Computed values

Hf3Al (space group Pm-3m); r2SCAN meta-GGA; E_form: -0.24 eV atom⁻¹
orthorhombic Fe1 Te5 (space group Cmmm, No. 65); r2SCAN meta-GGA (remark: doubtful); E_form: 0.05 eV atom⁻¹
tetragonal lithium tetrabromoaluminate (space group I-4, No. 82); r2SCAN+rVV10; E_form: -1.43 eV atom⁻¹
orthorhombic Cs3 F1 H2 (space group Immm, No. 71); PET-MAD-S 1.6 (machine-learned potential); E_form: -1.11 eV atom⁻¹
rhombohedral Bi2 In7 P3 Sb2 (space group R3m, No. 160); DFT-LDA (remark: doubtful: it includes the strain energy of another functional's geometry); E_form: -0.05 eV atom⁻¹
hexagonal Bi2 Hf6 Zn1 (space group P-62m, No. 189); r2SCAN meta-GGA; E_form: -0.24 eV atom⁻¹
orthorhombic ordered Hf0.5Zr0.5Ta0.5Nb0.5Sn (space group Aem2, No. 39); rev-vdW-DF2 (remark: doubtful: it includes the strain energy of another functional's geometry); E_form: -0.33 eV atom⁻¹
hexagonal Ag1 Au1 Ga1 (space group P-6m2, No. 187); r2SCAN meta-GGA; E_form: -0.10 eV atom⁻¹
orthorhombic ordered GaSb0.5As0.5 (space group Pmn2_1, No. 31); r2SCAN+rVV10; E_form: -0.28 eV atom⁻¹
V2Mo5 (space group C2/m); MACE-MPA-0 (machine-learned potential); E_form: -0.11 eV atom⁻¹
Ag2HgGeTe2Se2 (space group Fmm2); r2SCAN+rVV10; E_form: -0.14 eV atom⁻¹
rhombohedral Al2 Li1 Y4 Zn1 (space group R-3m, No. 166); r2SCAN meta-GGA; E_form: -0.36 eV atom⁻¹
monoclinic O12 Re2 Tm5 (space group C2/m, No. 12); r2SCAN meta-GGA; E_form: -3.26 eV atom⁻¹
NiAs-type CuSn; r2SCAN meta-GGA; E_form: 0.01 eV atom⁻¹
tetragonal Ba3 Mo2 Nb2 O12 (space group I-42d, No. 122); DFT (PBEsol); E_form: -2.71 eV atom⁻¹
tetragonal As4 Ca2 Co3 (space group P-4m2, No. 115); r2SCAN meta-GGA; E_form: -0.61 eV atom⁻¹
hexagonal B1 C1 Ru2 (space group P-6m2, No. 187), 4 + 4 superlattice; MACE-MPA-0 (machine-learned potential); E_form: 0.10 eV atom⁻¹
orthorhombic Fe3 O3 Se2 Sr2 (space group Pbam, No. 55); r2SCAN meta-GGA; E_form: -1.71 eV atom⁻¹
KZr2CO2 (space group P-3m1); r2SCAN meta-GGA; E_form: -2.21 eV atom⁻¹
rhombohedral Co1 F6 Sn1 (space group R-3, No. 148); N12 (remark: doubtful: the run may have ended in a false, metastable or unconverged electronic or spin state); E_form: -2.27 eV atom⁻¹
tetragonal As1 Ba1 Li2 P1 (space group I4mm, No. 107); r2SCAN meta-GGA; E_form: -1.00 eV atom⁻¹
monoclinic Al2 Au1 La8 (space group C2/m, No. 12); r2SCAN meta-GGA; E_form: -0.33 eV atom⁻¹
monoclinic ordered Hf0.5Ti0.5CoSb (space group Pm, No. 6); r2SCAN meta-GGA; E_form: -0.67 eV atom⁻¹
hexagonal B4 Hf1 Nb1 (space group P6/mmm, No. 191); r2SCAN meta-GGA; E_form: -0.93 eV atom⁻¹
orthorhombic calcium zirconate (space group Pnma, No. 62); optB86b-vdW; E_form: -3.53 eV atom⁻¹; vs experimental value: formation enthalpy -1767 kJ/mol (298 K, Kubaschewski's thermochemical tables)
tetragonal Ag1 Hg2 In1 S4 (space group I-42m, No. 121); r2SCAN+SOC; E_form: -0.42 eV atom⁻¹
trigonal Br6 Rb1 Tl1 U1 (space group P-31c, No. 163); r2SCAN+U; E_form: -1.59 eV atom⁻¹
monoclinic Cu2 Ga1 Sr1 (space group C2/m, No. 12); PET-OMAD-S (machine-learned potential); E_form: -0.24 eV atom⁻¹
AgMg2GaSe4 (space group Pmn21); r2SCAN meta-GGA; E_form: -1.00 eV atom⁻¹
orthorhombic C4H3N3O4Zn (space group Pca2_1, No. 29); r2SCAN+rVV10; E_form: -0.43 eV atom⁻¹
Pd6AuBi3 (space group C2/m); r2SCAN meta-GGA; E_form: -0.15 eV atom⁻¹
orthorhombic Ba1 O6 W2 (space group Cmcm, No. 63); HSE06 hybrid DFT; E_form: -2.35 eV atom⁻¹